Calculated properties

Calculations on cubic CaF₂ with DFT (r2SCAN) yield an ε∞ (isotropic average) of 2.192, a static refractive index n(0) averaged over directions of 1.480 and a ne − no of 0.000. Experiment gives it an electronic permittivity of 2.05 (fluorite, 300 K, FT-IR reflectivity and transmittance with Lorentz fit) and a refractive index of 1.43 (mean index). Experiment gives CaF2 (Fm-3m) a size of the birefringence of 0.0025 (evaporated film, from columnar microstructure, optic axis normal to film). With r2SCAN+rVV10, we obtain for Bi3 Sb1 Sr8 Te2 (No. 5) an atomic volume of 36 Å^3/atom. Calculations on Be2SiCN4 (I212121) with DFT (r2SCAN) yield a density of 3.170 g cm⁻³, a ⟨dNN⟩ of 1.579 Å, a unit-cell edge length a of 5.458 Å, a cell parameter along the b axis of 6.504 Å, a cell length c of 6.736 Å and a mean C–neighbor distance (2 nearest neighbors) of 1.511 Å. Calculations on a S1 Sn1(0 1 0) slab (No. 36) (terminated by Sn over S) with r2SCAN+rVV10 yield a change in distance of the outermost Sn atoms from the slab midplane on relaxation of 0.00 Å. Calculations on In1 O9 P3 (No. 9) (temperature: 300 K) with DFT (r2SCAN) yield a median free path of the heat carriers of 17 nm, a median group velocity vg of the heat carriers of 2.5 km/s and a median phonon scattering time for heat-carrying modes of 6.2 ps. Calculations on Mg1 Pb2 S4 Sn1 (No. 10) with SCAN+rVV10 yield an atomic volume of 24 Å^3/atom. With r2SCAN+rVV10, we obtain for a Ge7 Sn1 Te8(011̄5) slab (No. 160) (terminated by 4 Ge over 4 Te, from the bulk band edges) a VBM depth below vacuum of 4.4 eV. Calculations on C₁₃H₁₃NO₃S (No. 2) with hybrid DFT (HSE06) yield a computed Eg^dir of 4.79 eV and a bandgap calculated with spin–orbit coupling (SOC) of 4.77 eV. With r2SCAN+rVV10, we obtain for LiI(100)/FeAs₂(101) a separation work of 0.350 J m⁻², a shortest interatomic distance across the interface of 2.72 Å and an interface dipole potential step ΔV of -1.10 eV. Calculations on Y₂C electride with r2SCAN+D4 yield an interlayer sliding barrier of 8.88 meV Å⁻² and an interlayer sliding barrier (at the harder gap if there are two) of 8.88 meV Å⁻². Calculations on O vacancy in KZr(HPO4)(PO4) (P2/c) (site 4g at 0.25 0.29 0.21) with hybrid DFT (HSE06) (remark: further charges may be stable) yield a (0/+2) CTL above the VBM of 3.16 eV and a (0/+2) CTL below the CBM of 3.01 eV. Calculations on C₄H₄Li₂O₆ (No. 9) (temperature: 300 K) with r2SCAN+rVV10 yield an ω at 50% κph accumulation of 55 1/cm and an ω at 90% κph accumulation of 134 1/cm. Calculations on Hf1 O3 Sr1 (No. 148) with DFT-PBEsol (remark: without LO-TO splitting) yield an ω_max(Γ) of 654 1/cm. Calculations on Ir2 Na1 Pt1 Te6 (No. 162) with r2SCAN+rVV10 yield a magnetization M of 0.0 μB/atom. Calculations on B6 Bi3 O14 (No. 1) with DFT (r2SCAN) yield an atomic volume of 11 Å^3/atom. With DFT (r2SCAN), we obtain for C5 Ta2 Zr4 (No. 12) an atomic volume of 13 Å^3/atom.